## TiO (space group P-62m), +3% biaxial strain in the (0001) plane
PBEsol+DMFT results
electronic heat capacity coefficient γ: 0.718 mJ/(mol K²)

## FeIn2Si (space group P63/mmc)
PBEsol+DMFT results
electronic heat capacity coefficient γ: 24.852 mJ/(mol K²)

## IrCo5Al2 (space group Amm2)
PBEsol+DMFT results
electronic heat capacity coefficient γ: 77.488 mJ/(mol K²)

## nickel digermanide (NiGe2) (space group Pnnm)
PBEsol+DMFT results
electronic heat capacity coefficient γ: 2.847 mJ/(mol K²)

## Ir3Co2 (space group R-3m)
PBEsol+DMFT results
electronic heat capacity coefficient γ: 40.290 mJ/(mol K²)

## fluorite-type cobalt disilicide (CoSi2) (space group Fm-3m), +4.5% shear strain between [110] and [001]
PBEsol+DMFT results
electronic heat capacity coefficient γ: 2.616 mJ/(mol K²)
observed: unstrained CoSi2 (Fm-3m): Sommerfeld coefficient 3.69 mJ/(mol K²) (low-temperature specific heat)

## CsRbV2As4 (space group F-43m)
PBEsol+DMFT results
electronic heat capacity coefficient γ: 10.360 mJ/(mol K²)

## Nb2BAs (space group P63/mmc)
PBEsol+DMFT results
electronic heat capacity coefficient γ: 3.128 mJ/(mol K²)

## Ti6Y2N (space group P-3m1)
PBEsol+DMFT results
electronic heat capacity coefficient γ: 24.768 mJ/(mol K²)

## V3PtN (space group Pm-3m)
PBEsol+DMFT results
electronic heat capacity coefficient γ: 16.715 mJ/(mol K²)

## Fe6PtNi (space group I4/mmm)
PBEsol+DMFT results
electronic heat capacity coefficient γ: 147.28 mJ/(mol K²)

## Nb6Fe7 (space group R-3m), on the lattice of Nb6V7
PBEsol+DMFT results
electronic heat capacity coefficient γ: 151.3 mJ/(mol K²)

## MnTa2S6 (space group C2/m), two-dimensional crystal, 2 layers
PBEsol+DMFT results
electronic heat capacity coefficient γ: 22.680 mJ/(mol K²)

## molybdenum diphosphide (MoP2) (space group Cmc21), -1.5% uniaxial strain along [100]
PBEsol+DMFT results
electronic heat capacity coefficient γ: 1.377 mJ/(mol K²)

## Ni3RhAg2Cu6 (space group I4mm)
PBEsol+DMFT results
electronic heat capacity coefficient γ: 51.22 mJ/(mol K²)

## Heusler TiCo2Al(110) surface (space group Fm-3m), 4.1 Å film
PBEsol+DMFT results
electronic heat capacity coefficient γ: 10.696 mJ/(mol K²)

## Ti2NbZn3(110) surface (space group P4/mmm), 6.0 Å film
PBEsol+DMFT results
remark: doubtful: the k-mesh, or the interpolation on it, may be too coarse
electronic heat capacity coefficient γ: 35.628 mJ/(mol K²)

## Co3Ni5 (space group P2/m)
PBEsol+DMFT results
electronic heat capacity coefficient γ: 163.68 mJ/(mol K²)

## RhNi5Cu6 (space group P2/m)
PBEsol+DMFT results
electronic heat capacity coefficient γ: 70.63 mJ/(mol K²)

## MoAlB4 (space group P6/mmm)
PBEsol+DMFT results
electronic heat capacity coefficient γ: 5.892 mJ/(mol K²)

## IrCo2(001) surface (space group C2/m), 11.6 Å film
PBEsol+DMFT results
electronic heat capacity coefficient γ: 38.73 mJ/(mol K²)

## Ti3Pt4 (space group I4/mmm), on the lattice of Ti3Cu4
PBEsol+DMFT results
electronic heat capacity coefficient γ: 12.670 mJ/(mol K²)

## Ni5LiP (space group P4/mmm)
PBEsol+DMFT results
electronic heat capacity coefficient γ: 29.820 mJ/(mol K²)

## Fe2PdMn6 (space group C2/m)
PBEsol+DMFT results
remark: not the ground state
electronic heat capacity coefficient γ: 87.219 mJ/(mol K²)

## ZrMoSi2C4 (space group P3m1), P3m1 order with 40% unlike pairs
PBEsol+DMFT results
electronic heat capacity coefficient γ: 3.920 mJ/(mol K²)

## titanium monosulphide (TiS) (space group P63/mmc)
PBEsol+DMFT results
electronic heat capacity coefficient γ: 4.796 mJ/(mol K²)

## LaNiO3 (space group R-3c)
PBEsol+DMFT results
electronic heat capacity coefficient γ: 10.565 mJ/(mol K²)
observed: Sommerfeld coefficient 11.7 mJ/(mol K²) (on a single crystal)

## La3Co2Ga3(010) surface (space group C2/m), 6.5 Å film
PBEsol+DMFT results
electronic heat capacity coefficient γ: 17.376 mJ/(mol K²)

## TiPd (space group P4/mmm)
PBEsol+DMFT results
electronic heat capacity coefficient γ: 9.208 mJ/(mol K²)

## Ta5Rh(110) surface (space group P4/mmm), 4.6 Å film
PBEsol+DMFT results
electronic heat capacity coefficient γ: 26.172 mJ/(mol K²)

## TiCo5As (space group P4/mmm)
PBEsol+DMFT results
electronic heat capacity coefficient γ: 36.918 mJ/(mol K²)

## Ti2FeCo2 (space group Immm), +1% uniaxial strain along [001]
PBEsol+DMFT results
electronic heat capacity coefficient γ: 37.825 mJ/(mol K²)